With r2SCAN+rVV10 with HSE06 band edges, we obtain for a barium-on-terbium antisite in Tb2BaS4 in Pnma, no. 62 (4c site (0.07, 0.25, 0.39)) (remark: further charges may be stable) an E_ZPL (electron capture, initial charge 0) of 2.04 eV, a Franck–Condon shift for electron capture at charge 0 of 0.64 eV, a mean phonon energy of the q → q − 1 electron-capture transition with q = 0 of 28 meV, a lower bound on the electron–phonon coupling strength (Huang–Rhys S) for electron capture at defect charge 0 of 22.5, a classical NMP barrier (e⁻ capture, initial charge state 0) of 0.78 eV and an emission peak energy for radiative electron capture in charge state 0 of 1.41 eV.
With r2SCAN meta-GGA, we obtain for Si as a dilute alloying solute in In3Rh2Ti3 in P-62m, no. 189 (remark: it replaces Rh; with a chemical potential of -1.35 eV for the replaced atom) a dissolution energy from the elemental solute of -0.40 eV.
Calculations on the ilmenite-type SnZnO3 (0001) surface (outermost layer Zn, subsurface 3 O, from the bulk band edges) with HSE06 hybrid DFT yield a surface electron affinity (EA) of 4.49 eV.
With r2SCAN meta-GGA, we obtain for AlGeO3 in P-31m, no. 162 a me* of 0.43 mₑ.
With r2SCAN+rVV10, we obtain for GaSe (0001) (P6_3/mmc) covered by rutile IrO2 (100), coincidence cell 2 (remark: this method failed a lab check: work of separation) a W_sep of 0.547 J/m².
With r2SCAN meta-GGA, we obtain for AuPd2Mn in P4/mmm, no. 123 a logarithmic derivative of the magnetic moment with respect to volume of 0.16 and a B of 156 GPa.
Experimentally, KF (Fm-3m) has a band gap of 10.8 eV. Calculations on KF in Pm-3m with r2SCAN meta-GGA yield a calculated energy band gap of 7.72 eV.
With r2SCAN meta-GGA, we obtain for AlHf3B8 in P6/mmm, no. 191 a mass per unit volume of 9.39 g/cm³, an energy relative to competing phases of 50 meV per atom, a cohesive energy (E_coh) of 6.79 eV atom⁻¹ and an electronic density of states at the Fermi level N(EF) of 0.13 per eV per atom.
Calculations on an yttrium vacancy in AuYS2 in R-3m, no. 166 with r2SCAN+rVV10 with HSE06 band edges (remark: further charges may be stable) yield a full width at half maximum of the emission band at 300 K for electron capture at charge -2 of 0.39 eV.
With r2SCAN+U, we obtain for the HfMnO3 (01-12) surface in R3c, no. 161 (remark: may be polar) a γ_surf of 1.54 J/m².
With r2SCAN+rVV10, we obtain for the (011) surface of K2PtTe2 in Immm (ending in K over Te) a scalar surface stress ½ Tr f (positive if tensile) of 0.3 N/m.
Calculations on MgLaSrPN4 in I-4, no. 82 with an estimate of Ce³⁺'s light (r2SCAN+U ΔSCF and a learned potential's force constants, scaled to measurement) yield an estimated Ce³⁺ 5d–4f photoluminescence (PL) energy of 2.23 eV.
With r2SCAN meta-GGA, we obtain for PbBaCs2F6 in Fm-3m, no. 225 a calculated lowest direct bandgap including spin-orbit interaction of 4.69 eV.
With r2SCAN meta-GGA, we obtain for WLa2O6 in P2_12_12_1, no. 19 a La-projected ⟨ωph⟩ of 133 1/cm, a W-projected ⟨ωph⟩ of 188 1/cm and an O-projected ⟨ωph⟩ of 414 1/cm.
With r2SCAN meta-GGA, we obtain for α-SrGeP2O8 a Fröhlich coupling constant α for electrons of 2.97, an electron polaron binding energy of 191 meV, a polaron mass for electrons of 1.2 mₑ, a Frohlich coupling strength for holes of 5.65 and an average ħω_LO of 62 meV.
Calculations on ordered Cd0.5Zn0.5S in P-4m2, no. 115 ((110) biaxial strain, ε = -1.6%) with PET-OMat-S (machine-learned potential) yield a strain-induced change in total energy of 2.651 meV per atom and a direction-averaged in-plane stress σip (positive for tension) of -1.150 GPa.
With r2SCAN meta-GGA, we obtain for InPt2La in R-3m, no. 166 a calculated energy gap including spin-orbit interaction of 0.00 eV.
With HSE06 hybrid DFT, we obtain for Ge on Al's site next to a vacancy of N in wurtzite AlN in P63mc a binding energy Eb ((Ge_Al–V_N) (q = +3) from Ge_Al (q = +1) + V_N (q = +2), positive if bound) of -0.92 eV, a binding energy Eb ((Ge_Al–V_N) (q = +2) from Ge_Al (q = +1) + V_N (q = +1), positive if bound) of 0.00 eV, a binding energy Eb ((Ge_Al–V_N) (q = +1) from Ge_Al (q = +1) + V_N (q = 0), positive if bound) of 1.23 eV, a binding energy Eb ((Ge_Al–V_N) (q = 0) from Ge_Al (q = +1) + V_N (q = -1), positive if bound) of 2.60 eV and a binding energy Eb ((Ge_Al–V_N) (q = -2) from Ge_Al (q = -1) + V_N (q = -1), positive if bound) of 2.70 eV.
With HSE06 hybrid DFT, we obtain for CoAcNaO4 in P2_1/m, no. 11 a calculated energy band gap of 3.15 eV.
Calculations on NiGa(BO3)2 in P-1 with r2SCAN+U yield an elastic stiffness C24 of 7.1 GPa, an elastic stiffness C25 of 4.7 GPa, an elastic stiffness C26 of 0.9 GPa, an elastic stiffness C34 of -10.0 GPa, an elastic stiffness C35 of -3.5 GPa and an elastic stiffness C36 of 0.8 GPa.
Calculations on Al2Au4Sr3 in C2/m, no. 12 with r2SCAN meta-GGA yield an intensity reflection coefficient at 450 nm of 54 %, an intensity reflection coefficient at 550 nm of 58 %, an intensity reflection coefficient at 633 nm of 59 % and an intensity reflection coefficient at 650 nm of 60 %.
With r2SCAN+rVV10 shifted to the HSE06 gap, we obtain for Sr3NaCl7 in Cmcm, no. 63 a n(0) of 1.65, a high-frequency dielectric constant of 2.71, a refractive index at 589 nm of 1.67, a long-wavelength refractive-index anisotropy of 0.007, a refractive-index anisotropy at 589 nm of 0.008 and a νd of 48.
Calculations on KC6O3NH2Cl2 in P-1, no. 2 with r2SCAN+rVV10 yield a potassium 3p occupation number per atom of 6.0, a normalized first moment of the occupied K 3p projected density of states about the VBM of -12.51 eV, a carbon 2p occupation number per atom of 2.5, a normalized first moment of the occupied C 2p projected density of states about the VBM of -5.58 eV, an oxygen 2p occupation number per atom of 4.5 and a normalized first moment of the occupied O 2p projected density of states about the VBM of -4.04 eV.
Calculations on a magnesium-on-tin antisite in SnMg2SiAs4 in I-4, no. 82 with DD-RSH-CAM (remark: further charges may be stable) yield a transition level ε(-/2-) measured from the VBM of 0.80 eV and a transition level ε(-/2-) measured down from the CBM of 1.27 eV.
Calculations on PuRbFr2Cl6 in Fm-3m, no. 225 with r2SCAN+rVV10 yield a convex hull distance ΔE_hull of 30 meV per atom, a mass per unit volume of 4.33 g/cm³ and a spin-orbit-corrected formation energy per atom of -2.370 eV atom⁻¹.
Calculations on YSb3Te6 in R3m, no. 160 with MPB, on r2SCAN+rVV10 with the gap of HSE06 (remark: the shortest wavelength that was tried) yield a lower wavelength bound of a waveguide's anomalous-dispersion regime of 2009 nm.
Calculations on tetragonal CdSiAs2 (110) covered by fcc Al (100) with r2SCAN+rVV10 yield a closest atomic contact across the interface of 2.45 Å and an interface dipole Δ of -0.243 eV.
Calculations on Ca2Cu2Ga in Immm with r2SCAN meta-GGA yield a plasma frequency of 4.5 eV, a root-mean-square Fermi velocity of 0.62 ×10⁶ m/s, an ω_log of 13 meV, a coupling-weighted RMS phonon energy of 15 meV, a λ⟨ω²⟩ of 76 meV² and a λ-weighted median phonon energy of 14 meV.
With r2SCAN meta-GGA, we obtain for the RhTi3N (011) surface in Cmcm, no. 63 a WF of 3.88 eV.
Calculations on BiAgCsBr6 in C2, no. 5 with HSE06 hybrid DFT yield a calculated smallest direct band-gap energy Eg,dir of 1.32 eV and a calculated energy gap including spin-orbit interaction of 1.17 eV.
With r2SCAN+rVV10, we obtain for BePH in C2/m, no. 12 an electron effective mass parallel to the layers of 0.54 mₑ, an electron effective mass mn* (density of states) of 0.96 mₑ, an effective density of states in the conduction band at 300 K of 2.4e+19 cm⁻³, a spacing of the two lowest CBs of 0.45 eV, a hole effective mass mh* of 1.8 mₑ and an effective mass of holes within the layers of 1.4 mₑ.
Calculations on ordered Mg0.75Zn0.25Pd in I4/mmm, no. 139 with r2SCAN meta-GGA yield a width of the hyperbolic region of 0.00 eV and a mean interband ε″ (800–2500 nm) of 13.